DFT results

Q: What does r²SCAN with HSE06 band edges give for amorphous ZrO2 with a crystalline W3ZrN4 overlayer, interfacial oxygen 2 nm⁻² (remark: a learned potential made the glass; doubtful)?
A: The p-type Schottky barrier is 3.938 eV.

Task: estimate the SevenNet-l3i5 (machine-learned potential) result for Mg8Si3GeO16 (Pm).
Answer: enthalpy of formation -2.69 eV atom⁻¹

Task: estimate the r²SCAN+rVV10 result for Pt2GaSe3 (P-3m1).
Answer: wavelength of the dip in R(λ) 520 nm and reflectance at the dip 49 %

Q: What does revPBE0 give for Ga2AlB2As5 (Cm) (remark: doubtful: it includes the strain energy of another functional's geometry)?
A: The E − E(Cm order, 42% unlike pairs) is -5.006 meV/atom.

Task: estimate the r²SCAN result for PbBeSiO4 (Cm).
Answer: conduction-band effective mass 1.50 mₑ

Task: estimate the r²SCAN with HSE06 band edges result for tantalum at the cerium position (Ta(Ce)) in ceria (CeO2) (growth conditions giving the lowest defect formation energy) (remark: further charges may be stable).
Answer: formation energy (E_F = E_g/2) 0.07 eV

Q: What does r²SCAN give for V2P (P-62m)?
A: The elastic modulus c11 is 372 GPa, the elastic modulus c12 is 185 GPa, the elastic modulus c13 is 140 GPa, the elastic modulus c33 is 328 GPa and the elastic modulus c44 is 125 GPa.

Q: What does HSE06 give for Pt on Mg's site in La2MgPtO6 (P21/c)?
A: The (+/2+) double donor level above the valence band is 1.80 eV, the (+/2+) double donor level below the conduction band is 2.10 eV, the (0/+) donor level above the valence band is 2.15 eV, the (0/+) donor level below the conduction band is 1.75 eV, the (2-/0) transition level above the valence band is 2.77 eV and the (2-/0) transition level below the conduction band is 1.13 eV.

Task: estimate the r²SCAN result for Au2CuSn (R3m) (biaxially strained by -1.5% in the (10-10) plane).
Answer: average volume per atom 18.9 Å³ per atom

Q: What does r²SCAN give for Na2InCrSe4 (P2/m)?
A: The conduction-band effective mass is 0.84 mₑ.

Q: What does r²SCAN+rVV10 give for Cs3Tl2Br7 (I4/mmm)?
A: The visible light transmittance of a 10 nm film is 83 %, the width of the energy range where the principal components of Re ε differ in sign is 0.40 eV and the ⟨ε_2^inter⟩ (800–2500 nm) is 1.3.

Q: What does r²SCAN give for Cs2SiO2(OH)2 (P-1)?
A: The Si-site V_zz is -4.34 ×10²¹ V/m² and the (V_xx − V_yy)/V_zz at the Si site is 0.97.

Task: estimate the r²SCAN+rVV10 result for MoTe2 (P-6m2) (at 300 K).
Answer: median velocity of phonons carrying heat along the best-conducting direction 1.9 km s⁻¹ and median lifetime of heat-carrying phonons along the direction of highest thermal conductivity 36 ps

Q: What does r²SCAN+U give for the (010) surface of NdTiO3 (Pnma) (ending in half a plane of NdO over O, from the bulk band edges) (remark: 4f levels left out)?
A: The surface ionisation energy is 2.29 eV.

Task: estimate the r²SCAN result for TaVIr2 (P4/mmm).
Answer: V-site V_zz 2.16 ×10²¹ V/m², (V_xx − V_yy)/V_zz at the V site 0.45, unsigned quadrupole coupling constant (QCC) of V 2.71 MHz and max. NQR freq. (V) 0.569 MHz

Q: What does r²SCAN+rVV10 give for Ag3SF6 (Cmc21)?
A: The Im ε_inter at ħω = 0.5 eV is 0.00, the Im ε_inter at ħω = 0.75 eV is 0.00, the Im ε_inter at ħω = 1 eV is 0.00, the Im ε_inter at ħω = 1.25 eV is 0.00, the Im ε_inter at ħω = 1.5 eV is 0.00 and the Im ε_inter at ħω = 2 eV is 0.36.

Q: What does SCAN give for NaBiTc2O6 (R32)?
A: The ρ is 7.40 g/cm3.

Task: estimate the r²SCAN, at 300 K with vibrations result for SrBi2O6 (P-31m).
Answer: mean atomic volume at room temperature (r²SCAN, lattice vibrations included) 16.19 Å³ per atom
In experiments on SrBi2O6 (P-31m), the volume is 15.77 Å³/atom (diffraction).

Q: What does r²SCAN+DMFT at 600 K give for LiNbO3-type MnTiO3?
A: The DMFT magnetic-ion character of the band-edge states (lesser of the two edge values, 0 if there is no gap or a broad band defines it) is 0.00 %.

Task: estimate the r²SCAN result for Sc3Zr3RhTe2 (P-62m).
Answer: ε′(633 nm) -0.14 and imaginary part of the relative permittivity at 633 nm 15

Q: What does r²SCAN+rVV10 with HSE06 band edges give for Fm-3m SrSe(100) on I4/mcm SrS2(001)?
A: The VBO (SrSe relative to SrS2) is 1.35 eV and the CBO (SrSe relative to SrS2) is 1.92 eV.

Q: What does HSE06 give for Ba2BeP2 (Ibam)?
A: The calculated bandgap energy is 1.09 eV.

Q: What does r²SCAN give for HfZrFe4 (P-3m1)?
A: The enthalpy of formation is -0.22 eV atom⁻¹.

Task: estimate the r²SCAN+rVV10 result for Rb2TeS4 (C2/m).
Answer: average volume per atom 28.8 Å³ per atom

Q: What does r²SCAN give for BaYPt2Ga2 (P-3m1)?
A: The enthalpy of formation is -1.02 eV atom⁻¹.

Task: estimate the r²SCAN with HSE06 band edges result for an yttrium-on-vanadium antisite defect (Y(V)) in scheelite-type YVO4 (I41/a) (remark: further charges may be stable).
Answer: spectral width of the emission at room temperature (e⁻ capture, initial q = -1) 0.62 eV

Q: What does HSE06 give for the Zn2SnGeN4 (1 2 0) surface (Pmn21) (ZnN-terminated, with Sn, N and ZnN beneath, from the bulk band edges)?
A: The CBM depth below vacuum is 3.67 eV.

Task: estimate the MACE-MPA-0 (machine-learned potential) result for hexagonal Y2O2S (P-3m1).
Answer: softest optical mode frequency at q = 0 (negative if unstable) 122.9 cm-1

Q: What does HSE06 give for a fluorine interstitial defect (F(i)) in InGaZnO4 (P2/m) (long-range-ordered alloy) (remark: F_i can rearrange into a lower defect; shallow levels aren't counted)?
A: The highest thermodynamically stable charge state is 2 e and the most negative thermodynamically stable charge state is -1 e.

Q: What does r²SCAN+rVV10 give for Sb4As3 (R-3m)?
A: The plasma frequency along the a axis is 2.01 eV, the plasma frequency ω_p along b is 2.01 eV, the plasma frequency for light polarized along c is 2.18 eV and the largest plasma energy ħω_p along any direction is 2.18 eV.

Task: estimate the r²SCAN+rVV10 with HSE06 band edges result for oxygen at the fluorine position (O(F)) in Sn3F8 (P21/c) (reduced coordinates (0.31, 0.04, 0.14), position 4e).
Answer: zero-phonon line for electron capture in charge state 0 2.58 eV, Franck–Condon relaxation energy on electron trapping by the 0 charge state 1.34 eV, mean energy of the phonons coupled to electron capture by a center of charge 0 48 meV, S (Huang–Rhys, lower bound) for e⁻ capture at q = 0 28.2, classical barrier height E_b for radiationless electron capture at defect charge 0 0.29 eV and PL peak position for radiative electron capture by the 0 charge state 1.24 eV

Q: What does r²SCAN give for Pt2AlSn (P21/m)?
A: The Sn 5p orbital occupancy per atom is 2.5 and the occupied Sn 5p band center relative to the Fermi level is -3.89 eV.